Q: What does r2SCAN meta-GGA give for intermetallic ScHfPt2In (P42/mnm)?
A: The net spin moment is 0.0 μB/atom.

Task: estimate the r2SCAN's bands fitted to HSE06's (with spin-orbit coupling) result for beryllium palladium sulfide (Be2PdS3) (P-4m2).
Answer: HSE06 band gap of the underlying bands, including spin–orbit coupling 2.03 eV

Q: What does HSE06@PBE give for xanthoconite (silver thioarsenite) (-3% uniaxial deformation along [001], cell otherwise fixed)?
A: The calculated E_g (direct) is 2.689 eV.
In the lab, unstrained Ag3AsS3 (R3c) shows a smallest direct gap of 2.17 eV (optical absorption).

Task: estimate the PET-OMat-S+D3(BJ) (machine-learned potential) result for a neutral Ga vacancy in In2GaP3 (P3m1) (24-atom cell, from the pure elements).
Answer: E_f 4.1 eV

Task: estimate the r2SCAN meta-GGA result for intermetallic AgAl (P213).
Answer: cell volume per atom 17 A^3/atom
Experiment gives AgAl (R-3m) a volume of 17.18 Å³/atom (diffraction).

Task: estimate the GFN1-xTB (tight binding) result for tin silicide (SnSi3) (P3m1) (-1.6% equibiaxial strain in (0001)).
Answer: E_strain 5.749 meV atom⁻¹ and half-trace of the in-plane stress tensor (compression negative) -2.337 GPa

Task: estimate the r2SCAN+rVV10 result for W2SSe3 (P3m1) (uniaxial strain ε = +1.5% along [1-100]).
Answer: calculated energy band gap 0.9 eV

Q: What does HSE06 hybrid DFT give for lead selenide (PbSe) (P4/m)?
A: The calculated energy band gap is 0.5 eV.
Experimentally, PbSe (rocksalt, Fm-3m) has a band gap of 0.26 eV (direct).

Task: estimate the r2SCAN+rVV10 result for intermetallic LiPt (Pm-3m).
Answer: net spin moment 0.0 μB/atom

Task: estimate the r2SCAN+rVV10 result for Ga2MgAs2S4 (P-3m1).
Answer: calculated density 3.74 g/cm³, energy relative to competing phases 13 meV atom⁻¹ and atomization energy per atom 3.75 eV/atom

Q: What does rev-vdW-DF2 give for an atomically thin sheet of alpha-molybdenum(VI) oxide (1 monolayer)?
A: The energy of cleavage is 0.3 J m⁻².

Task: estimate the HSE06 hybrid DFT result for BaGe2Se5 (Fd-3m).
Answer: calculated lowest direct bandgap 2.36 eV

Task: estimate the HSE06 hybrid DFT result for zinc tin phosphide (ZnSnP2) (Pmc21).
Answer: net spin moment 0.0 μB/atom

Task: estimate the r2SCAN meta-GGA result for RuLaSi2P (I4mm).
Answer: formation energy -0.9 eV/atom

Task: estimate the an optimally tuned hybrid with spin-orbit coupling result for RbCaCl3 (R-3c).
Answer: calculated energy band gap 9.0 eV

Task: estimate the r2SCAN meta-GGA result for strontium nickel germanide (SrNi3Ge2) (P63/mmc).
Answer: calculated density 6.83 g/cm³, atomization energy per atom 4.37 eV/atom and density of states at the Fermi level 0.428 per eV per atom

Q: What does r2SCAN meta-GGA give for La3Sr4Te4Cl6 (R-3m)?
A: The shear modulus of elasticity is 17 GPa and the Young's modulus E is 45 GPa.

Q: What does PET-OMat-S (machine-learned potential) give for intermetallic AgAl3 (I4/mmm)?
A: The cell volume per atom is 17 A^3/atom.

Task: estimate the r2SCAN meta-GGA result for scandium aluminum boride (ScAlB4) (P6/mmm).
Answer: cell volume per atom 9 A^3/atom

Q: What does the RPA on formation and cohesion (on PBEsol's orbitals) give for YScO3 (Pnma)?
A: The compound formation energy from RPA total energies is -3.83 eV/atom and the E_coh (RPA) is 6.81 eV/atom.

Task: estimate the DFT (PBEsol) result for rock-salt MgSe (Fm-3m) (+3.6% shear strain between [110] and [001]).
Answer: static dielectric constant κ 18

Q: What does r2SCAN meta-GGA give for NaSbP2O8 (C2/m)?
A: The highest zone-centre vibrational wavenumber excluding the longitudinal-optical (LO) shift is 1307 cm-1, the Raman shift of the strongest line from 120 to 400 cm⁻¹ is 373 cm-1, the scattering efficiency S of the strongest band at Raman shifts from 120 to 400 cm⁻¹ is 195.7 10⁻⁹ per cm and steradian, the total Raman dS/dΩ (non-LO modes, 120–400 cm⁻¹) is 260.0 10⁻⁹ per cm and steradian and the peak area of the strongest Raman mode in the 120–400 cm⁻¹ region normalized to the area of the entire spectrum is 37 %.

Q: What does DFT (PBE) give for lanthanum manganese iodide (La2Mn2I) (P63/mmc)?
A: The calculated density is 6.35 g/cm³, the energy relative to competing phases is 48 meV atom⁻¹, the atomization energy per atom is 3.91 eV/atom and the density of states at the Fermi level is 0.51 per eV per atom.

Q: What does DFT (PBE) give for Al3P2Sb (P3m1)?
A: The formation energy is -0.4 eV/atom.

Task: estimate the r2SCAN meta-GGA result for lithium manganese sulfide (LiMnS2) (P21/c).
Answer: calculated density 3.23 g/cm³, energy relative to competing phases 7 meV atom⁻¹ and atomization energy per atom 3.84 eV/atom

Q: What does spin-polarised G₀W₀@r2SCAN (with PBEsol+U's spin-orbit coupling added) give for FeTaO4 (I41md) (start: r²SCAN)?
A: The E_g (r²SCAN+G₀W₀+SOC) is 2.77 eV, the splitting between majority- and minority-spin CBMs in r²SCAN-based G0W0 with spin-orbit interaction is 0.00 eV and the energy of the lowest unoccupied d level above the conduction band minimum (G0W0 on r2SCAN, with SOC) is 0.00 eV.

Task: estimate the r2SCAN meta-GGA result for GaAl3Sb4 (I-42m).
Answer: hole effective mass m_h* harmonically averaged over directions 0.173 m0

Q: What does HSE06 hybrid DFT give for magnesium zinc sulfide (Mg3ZnS4) (P-43m)?
A: The calculated energy band gap is 4.2 eV.

Task: estimate the PET-OMat-S (machine-learned potential) result for intermetallic Co2PtNi2 (R-3m).
Answer: arithmetic mean of the Voigt and Reuss shear moduli 101.1 GPa, Young's modulus E in the Hill approximation 258.3 GPa, C11 367.8 GPa, C12 134.2 GPa, C13 96.78 GPa and C33 356.5 GPa

Task: estimate the DFT (PBEsol) result for dibarium nitride (Ba2N) (R-3m) ((0001) plane strained biaxially by +3%, remaining dimensions unchanged).
Answer: density of states N(E) averaged over approximately E_F ± 0.2 eV 0.634 states/eV per atom, average Fermi velocity 2.767 10⁵ m/s, free-carrier plasma energy averaged over all directions 2.102 eV, in-plane Drude plasma frequency 2.487 eV, c-axis unscreened plasma energy 0.942 eV and ρ × λ (directional average) 32.99 10⁻¹⁶ Ω m²

Task: estimate the DFT (PBEsol) result for rubidium niobium oxide (Rb3NbO8) (I-42m).
Answer: C33 43.25 GPa, C44 10.35 GPa, ν_H 0.304, isotropic aggregate V_P 3.596 km/s, aggregate shear-wave velocity V_S 1.910 km/s and Debye characteristic temperature from elastic data 249.6 K

Q: What does r2SCANh give for VScCl2F4 (P1)?
A: The calculated lowest direct bandgap is 2.56 eV and the calculated density is 3.12 g/cm³.